First-principles data

barium plutonium oxide (BaPuO3) in Pm-3m, cubic by DFT-HSE06 → atomic volume 16.9 Å3/atom [observed: BaPuO3 (Pnma): volume 16.84 Å³/atom (diffraction)]
lanthanum aluminum hydride (LaAl3H12) in R-3m, rhombohedral by DFT-r2SCAN → energy above hull (E_hull) 50 meV atom⁻¹, cohesive energy 2.87 eV/atom, mass density 1.95 g/cc
sodium calcium protactinium sulfide (Na2Ca3PaS6) in C2/m, monoclinic by DFT-r2SCAN → average Bader volume per Na atom 9.1 Å^3, average Bader volume per Ca atom 13.4 Å^3, average Bader volume per Pa atom 20.4 Å^3, average Bader volume per S atom 33.1 Å^3
rubidium titanium bromide (RbTi2Br6) in C2/m, monoclinic by r2SCAN+U+rVV10 → distance between the nearest titanium and bromine atoms 2.61 angstrom, distance between the nearest rubidium and bromine atoms 3.35 angstrom
MgCN2 in P63/mmc, hexagonal, shear strain of +4.5% between the [1-100] and [0001] directions by DFT-PBEsol (remark: without LO-TO splitting) → highest phonon wavenumber at q = 0 (without LO–TO splitting) 2254 cm-1
Dy6Co2Al in Immm by DFT-r2SCAN → maximum sphere-projected spin moment m_s without 4f moments 0.80 μB
thorium arsenide (ThAs2) in Pnma, orthorhombic by DFT-r2SCAN → bulk modulus 95 GPa
manganese cobalt germanide (MnCoGe) in Ima2, orthorhombic by DFT-r2SCAN → average Bader volume per Mn atom 11.0 Å^3, average Bader volume per Co atom 12.3 Å^3, average Bader volume per Ge atom 15.5 Å^3
ytterbium americium tantalum oxide (Yb2AmTaO6) in P21/c, monoclinic by DFT-r2SCAN → free-carrier plasma frequency 0.39 eV, Fermi-surface rms average of v_F 0.32 ×10⁵ m/s, product of resistivity and mean free path 114 ×10⁻¹⁶ Ω m², smallest principal plasma frequency 0.24 eV, maximum plasma frequency 0.52 eV, resistivity–mean free path product along the best axis 67.9 ×10⁻¹⁶ Ω m²
manganese oxide (MnO2) in Pbcn, orthorhombic by r2SCAN+U → abs(C_Q) for O 6.60 MHz, highest pure quadrupole resonance frequency of oxygen 1.95 MHz
Cu2Hg0.75Fe0.25GeS4 in I-42m, tetragonal, randomly substituted solid solution by DFT-r2SCAN → interaction parameter of mixing Ω_mix 0.096 eV per shared site, mass density 5.24 g/cc, volume in excess of the Vegard's law prediction 0.0 %
cubic HfV2O7 in Pa-3, cubic, Mo replacing vanadium by r2SCAN with HSE06 band edges (remark: further charges may be stable) → FWHM at 300 K of the luminescence from hole capture by a centre of charge 0 0.72 eV